C4H12F4O2Te2Ge2 [P-1], at 4.5 GPa
functional: SG4
hole mass (harmonic mean over directions): 2.358 m_e

ordered Ba₀.₂Sr₀.₄Ca₀.₄ [P4/mbm]
functional: DFT (r2SCAN)
quadrupole coupling size (Sr): 14.3 MHz
highest NQR line (Sr): 2.33 MHz
field gradient Vzz (Ca): -0.30 ×10²¹ V/m²
field gradient's asymmetry (Ca): 0.02
quadrupole coupling size (Ca): 0.299 MHz
highest NQR line (Ca): 0.064 MHz

silicon(IV) oxide [Cc], biaxially strained by +1.5% in the (001) plane
functional: DFT (r2SCAN)
remark: doubtful
hole mass (harmonic mean over directions): 2.156 m_e

Sc2BiO [P4/nmm]
functional: DFT (r2SCAN)
formation energy: -2.00 eV/atom

AuCu3-type TmPt₃
functional: rVV10
formation energy: -1.06 eV/atom
measured: formation enthalpy -364 kJ/mol (by direct synthesis calorimetry)

O-terminated diamond(110)–Nb₃Ga₂ interface
functional: DFT (r2SCAN)
interface energy: -0.70 J/m²

MgAu₂F₈ [C2/m]
functional: r2SCAN+rVV10
hole density of states mass: 13 m_e
effective density of valence states at 300 K: 1.2e+21 per cm³
distance to the next valence band: 0.06 eV

Na₂Yb₂B₂TeO₁₀ [P2₁/c]
functional: DFT (r2SCAN)
elastic constant (C46): 3.9 GPa